Calculated properties

Formula	Space group	System	Method	Remark	Result	experiment
FeB-type HfSi	-	-	r²SCAN	-	density of states within about 0.4 eV of the Fermi level 0.251 states/eV per atom	-
WO3	P4/nmm	-	r²SCAN with spin–orbit coupling	The undoped crystal's own electrons and holes change the coefficient by 10 μV/K or more up to 10¹⁸ per cm³ at 600 K and up to 10¹⁹ at 900 K, and the second set's often at heavier doping and lower temperature too. Those values, of which some even have their sign reversed, hang on the gap, and on giving electrons and holes the same relaxation time. r2SCAN usually makes a gap too narrow. HSE06 gives these bands a gap of 1.70 eV	undoped conductivity over relaxation time (600 K) 0.0039 ×10¹⁸ per Ω m s; undoped conductivity over relaxation time (900 K) 0.11 ×10¹⁸ per Ω m s	-
CaPd4In6	I-42m	-	r²SCAN	-	mean Bader basin volume (Ca) 15.3 Å³; mean Bader basin volume (Pd) 21.7 Å³; mean Bader basin volume (In) 23.5 Å³	-
monoclinic CaO2	C2/c, No. 15	(001) plane strained biaxially by -1.5%	DFT-LDA	-	energy relative to the unstrained cell 3.600 meV/atom; mean in-plane stress, positive in tension -3.383 GPa	-
orthorhombic Bi4SeTe5	Imm2, No. 44	-	HSE	-	density of states within about 0.2 eV of the Fermi level 0.527 states/eV per atom	-
trigonal Mo2SnS2Se4	P3m1, No. 156	-	rVV10	without LO-TO splitting	highest zone-center phonon 350 cm-1	-
orthorhombic Fe4PdNi5	Pmmm, No. 47	(110) surface, 8.2-Å-thick slab	HSE	doubtful: it includes the strain energy of another functional's geometry	surface energy 1.80 J/m2	-
monoclinic Ag2MgNb2O4F6	P2_1/c, No. 14	-	r²SCAN+rVV10	-	magnetic moment 0.00 μB/atom	-
ZrSnS3	Pnma	S on Sn's site	HSE	further charges may be stable	transition level above valence band (+2/0) 0.42 eV; transition level below conduction band (+2/0) 1.11 eV	-
alpha-P3N5	C2/c	-	r²SCAN	-	volume 12.2 Å³/atom	P3N5 (Imm2): volume = 9.25 Å³/atom (diffraction)
C13H14O3S	P-1	-	r²SCAN+rVV10 shifted to the HSE06 gap	-	refractive index at long wavelengths 1.75; electronic permittivity 3.08; refractive index at 589 nm 1.80; birefringence at long wavelengths 0.298; birefringence at 589 nm 0.347; Abbe number 23	-
rhombohedral LiMn3Br8	R-3m, No. 166	-	r²SCAN+U+rVV10	-	field gradient Vzz (Li) 0.00 ×10²¹ V/m²; field gradient Vzz (Mn) 0.30 ×10²¹ V/m²; field gradient's asymmetry (Mn) 0.16; quadrupole coupling size (Mn) 2.43 MHz; highest NQR line (Mn) 0.724 MHz	-
non-crystalline Hf–Al–Si–O–N (28 at.% Hf, 10 at.% Al, 2 at.% Si, 30 at.% O and 30 at.% N)	-	-	r²SCAN+rVV10	a learned potential made the glass	mean Born charge (Al) 2.88 e; mean Born charge (Hf) 4.73 e; mean Born charge (N) -3.06 e; mean Born charge (O) -2.53 e; mean Born charge (Si) 3.35 e	-
hexagonal SbSeCl	P6_3mc, No. 186	bromine dopant on a selenium site (Br_Se), site fraction 1/18	r²SCAN+D4	doubtful	substitution energy 0.10 eV	-
monoclinic C3H3N5O4	P2_1/c, No. 14	-	r²SCAN+rVV10	-	energy above hull 630 meV/atom; cohesive energy 4.45 eV/atom; density 1.89 g/cm³	-
AlInAs2(112) (P-4m2) [zincblende (110)] with a CdTe(110) (F-43m) overlayer	-	-	r²SCAN+rVV10 with HSE06 band edges	-	valence offset (film less substrate) -0.224 eV; conduction offset (film less substrate) -0.331 eV	-
monoclinic BaBr2·2H2O	C2/c, No. 15	-	r²SCAN	-	highest polar longitudinal frequency 3591 cm-1	-
trigonal Y3Sb2As	P-3m1, No. 164	-	r²SCAN+rVV10	-	states at the Fermi level 0.11 per eV per atom	-
matlockite (PbClF)	P4/nmm	holes	r²SCAN with spin–orbit coupling	-	highest power factor over relaxation time (300 K) 33 ×10¹⁰ W/(m K² s); highest power factor over relaxation time (600 K) 55 ×10¹⁰ W/(m K² s); highest power factor over relaxation time (900 K) 68 ×10¹⁰ W/(m K² s)	-
orthorhombic ScAsO4	Cmcm, No. 63	-	r²SCAN	-	rms displacement at 298 K (Sc, a) 0.084 Å; rms displacement at 298 K (Sc, b) 0.078 Å; rms displacement at 298 K (Sc, c) 0.070 Å; rms displacement at 298 K (As, a) 0.062 Å; rms displacement at 298 K (As, b) 0.068 Å; rms displacement at 298 K (As, c) 0.076 Å	-
orthorhombic Ta4Mn5CoAl2	Amm2, No. 38	-	r²SCAN	-	density 10.88 g/cm³; energy above competing phases 10 meV/atom; cohesive energy 5.21 eV/atom; states at Fermi level 0.57 per eV per atom	-
tetragonal IrZn4	I4/m, No. 87	-	r²SCAN	-	field gradient Vzz (Zn) 5.81 ×10²¹ V/m²; field gradient's asymmetry (Zn) 0.84; quadrupole coupling size (Zn) 17.1 MHz; highest NQR line (Zn) 4.66 MHz	-
C6H4Cl2N2NiS	Pmma	-	r²SCAN+rVV10	-	mean Bader basin volume (Ni) 9.7 Å³; mean Bader basin volume (C) 10.3 Å³; mean Bader basin volume (N) 12.2 Å³; mean Bader basin volume (H) 6.0 Å³; mean Bader basin volume (S) 17.7 Å³; mean Bader basin volume (Cl) 26.7 Å³	-
monoclinic InAl2N3	Cc, No. 9	p-type transport	r²SCAN with spin–orbit coupling	-	highest power factor over relaxation time (300 K) 18 ×10¹⁰ W/(m K² s); highest power factor over relaxation time (600 K) 39 ×10¹⁰ W/(m K² s); highest power factor over relaxation time (900 K) 52 ×10¹⁰ W/(m K² s)	-
rhombohedral In2S	R-3m, No. 166	-	PET-MAD-S 1.6 (machine-learned potential)	-	lowest optical phonon at the zone centre (negative if imaginary) 48.76 cm⁻¹	-
monoclinic C18H8N5S2	P2_1/m, No. 11	-	r²SCAN+rVV10	-	plasma frequency 0.75 eV; rms Fermi velocity 1.45 ×10⁵ m/s; resistivity times mean free path 131 ×10⁻¹⁶ Ω m²; lowest plasma frequency 0.09 eV; highest plasma frequency 1.30 eV; resistivity times mean free path along best axis 44.3 ×10⁻¹⁶ Ω m²	-
monoclinic Ag2PdF4	P2_1/c, No. 14	-	r²SCAN	-	field gradient Vzz (Ag) 3.34 ×10²¹ V/m²; field gradient's asymmetry (Ag) 0.94	-
tetragonal Cd4Te2SeS	I-42m, No. 121	-	r²SCAN+rVV10	-	mean Bader basin volume (Cd) 22.9 Å³; mean Bader basin volume (Te) 42.9 Å³; mean Bader basin volume (Se) 35.4 Å³; mean Bader basin volume (S) 30.8 Å³	-
triclinic C11H11ClN5O7Re	P-1, No. 2	-	r²SCAN+rVV10	-	energy above hull 465 meV/atom; cohesive energy 4.77 eV/atom; density 2.27 g/cm³; formation energy with spin-orbit coupling -0.218 eV/atom	-
LiBaScF6	P-31c	-	r²SCAN	-	electrons per atom (filled shells, Ba 5p) 5.9; band centre from the valence band top (filled shells, Ba 5p) -8.10 eV; electrons per atom (filled shells, Sc 3d) 1.0; band centre from the valence band top (filled shells, Sc 3d) -1.66 eV; electrons per atom (filled shells, F 2p) 5.7; band centre from the valence band top (filled shells, F 2p) -0.96 eV	-
ScFe2Pd8	C2/m	-	r²SCAN	-	plasma frequency 3.29 eV; rms Fermi velocity 3.53 ×10⁵ m/s; resistivity times mean free path 20.4 ×10⁻¹⁶ Ω m²; lowest plasma frequency 3.04 eV; highest plasma frequency 3.60 eV; resistivity times mean free path along best axis 17.5 ×10⁻¹⁶ Ω m²	-
monoclinic Pd3CoPtNi5	Pm, No. 6	-	PET-OMat-S (machine-learned potential)	-	volume 12.8 Å³/atom	-